SrMoF6 in I4/m, +1% uniaxial strain along [110] by HSE06 → largest local magnetic moment (spin contribution) 1.749 μ_B
NiBaTe2O8 in R-3, spins parallel by HLE16 → largest local magnetic moment (spin contribution) 1.496 μ_B
CoCa2TeO6 in P21/c by AM05+U → largest local magnetic moment (spin contribution) 2.776 μ_B; vs experiment: ordered moment = 2.37 μB (for Co, 2.2 K, neutron powder diffraction)
OsHBr6 in C2/m, at 2 GPa by r2SCAN+SOC → largest local magnetic moment (spin contribution) 1.664 μ_B, magnitude of the largest atomic orbital magnetic moment 0.030 μ_B
ordered MgScMo0.5W0.5O4 in C2/m, at 5 GPa by r2SCAN (remark: not the ground state) → largest local magnetic moment (spin contribution) 1.516 μ_B
WNiO4 (001) surface in P21/c, 10.0 Å film by HSE06 → largest local magnetic moment (spin contribution) 1.727 μ_B
C6H18Cr2N12 in R-3, +1.6% uniaxial strain along [1-100] by HSE06 → largest local magnetic moment (spin contribution) 2.732 μ_B
FeMnCs2C6N6 in Fm-3m by mBEEF → largest local magnetic moment (spin contribution) 4.536 μ_B
CoK2F2Br2 in C2/m, +2% biaxial strain in the (001) plane, other dimensions held by r2SCAN → largest local magnetic moment (spin contribution) 2.564 μ_B, average of the two in-plane principal stresses (tension taken as positive) 1.172 GPa
NpBr3 in P63/m, +2.4% biaxial strain in the (0001) plane by PBEsol+U+SOC → largest local magnetic moment (spin contribution) 3.687 μ_B, magnitude of the largest atomic orbital magnetic moment 2.685 μ_B
Cu3VO6 (100) surface in Cmc21, 7.9 Å film by r2SCAN → largest local magnetic moment (spin contribution) 0.679 μ_B
HfFeRhIn in F-43m, on the lattice of HfFeRhAl by r2SCAN → largest local magnetic moment (spin contribution) 0.080 μ_B, ν (Hill average) 0.296, vL (polycrystal) 5.934 km/s, vt (polycrystal) 3.196 km/s, Debye temperature from elastic constants 437.9 K
V2CuO6 in P-1, +1% uniaxial strain along [001] by PBEsol → largest local magnetic moment (spin contribution) 0.563 μ_B, E_strained − E_unstrained 0.220 meV per atom, longitudinal stress in uniaxial tension (+) or compression (−) 0.560 GPa; vs experiment: unstrained V2CuO6 (triclinic, P-1): ordered moment = 0.72 μB (for Cu, 0 K, powder neutron diffraction with NMR extrapolation)
HoSCl in Pmmn, +1.5% uniaxial strain along [001] by rev-vdW-DF2 → largest local magnetic moment (spin contribution) 3.744 μ_B
MnFe2Al in I4/mmm by PBEsol → largest local magnetic moment (spin contribution) 2.138 μ_B
Zr4FeN2 in Cmcm, spins ferromagnetic by HSE06 (remark: doubtful) → largest local magnetic moment (spin contribution) 2.205 μ_B
VAlGaInAs4 in Pm by LDA → largest local magnetic moment (spin contribution) 1.755 μ_B
VF4 in P21/c by r2SCAN+rVV10 → largest local magnetic moment (spin contribution) 0.830 μ_B
Nb4HgTl11S16 in I-4m2 by r2SCAN → largest local magnetic moment (spin contribution) 0.334 μ_B
AlV3Mn2S8 in R-3m, on the lattice of Mn2Cr3AlS8 by r2SCAN → largest local magnetic moment (spin contribution) 4.212 μ_B
GaAlCoIr2FeMn2 in Pmm2, 1 + 1 superlattice by HSE06 → largest local magnetic moment (spin contribution) 3.980 μ_B
VSe in P63/mmc, -2.4% biaxial strain in the (0001) plane by HSE06 (remark: not the ground state) → largest local magnetic moment (spin contribution) 2.720 μ_B, E_strained − E_unstrained 10.96 meV per atom, average of the two in-plane principal stresses (tension taken as positive) -3.837 GPa
RuF2Cl2 in Cmmm by HSE06 (remark: not the ground state) → largest local magnetic moment (spin contribution) 1.328 μ_B
CrCa2SbO6 in C2/m, spins 120° spiral by optB86b-vdW+U → largest local magnetic moment (spin contribution) 2.875 μ_B, ΔE relative to the FM-initialised state 6.158 meV per Cr atom; vs experiment: CrCa2SbO6 (P21/c): ordered moment = 2.564 μB (for Cr, 2 K, neutron powder diffraction)
SrFeSb2O6 in R3, on the lattice of CaFeSb2O6 by HSE12s → largest local magnetic moment (spin contribution) 3.707 μ_B
CoLu in Pm-3m by PBEsol → largest local magnetic moment (spin contribution) 0.421 μ_B, energy per atom referenced to the Cmcm structure 26.97 meV per atom
V3Ba2O9 in P21, +0.75% uniaxial strain along [001] by HSEsol → largest local magnetic moment (spin contribution) 0.772 μ_B
hexagonal U3O8 by PBEsol → largest local magnetic moment (spin contribution) 0.565 μ_B
Mn3Hg3Se4Te2 in P3m1 by HISS (remark: not the ground state) → largest local magnetic moment (spin contribution) 4.630 μ_B
Ni2SiO4 spinel, +0.8% biaxial strain in the (110) plane by Hartree-Fock → largest local magnetic moment (spin contribution) 1.905 μ_B, E_strained − E_unstrained 1.628 meV per atom, average of the two in-plane principal stresses (tension taken as positive) 3.392 GPa; vs experiment: unstrained Ni2SiO4 (Pnma): ordered moment = 2.03 μB (for Ni, 2 K, neutron powder diffraction)
ZnMnIn2F6 in Fm-3m, -3% uniaxial strain along [110], other dimensions held by r2SCAN → largest local magnetic moment (spin contribution) 4.401 μ_B, orbital part of the moment on the most strongly magnetic element 0.002 μ_B, E_strained − E_unstrained 4.854 meV per atom, longitudinal stress in uniaxial tension (+) or compression (−) -3.712 GPa
V2TeSe6 in P-31m, on the lattice of Sn2TeSe6 by HSE12 → largest local magnetic moment (spin contribution) 1.904 μ_B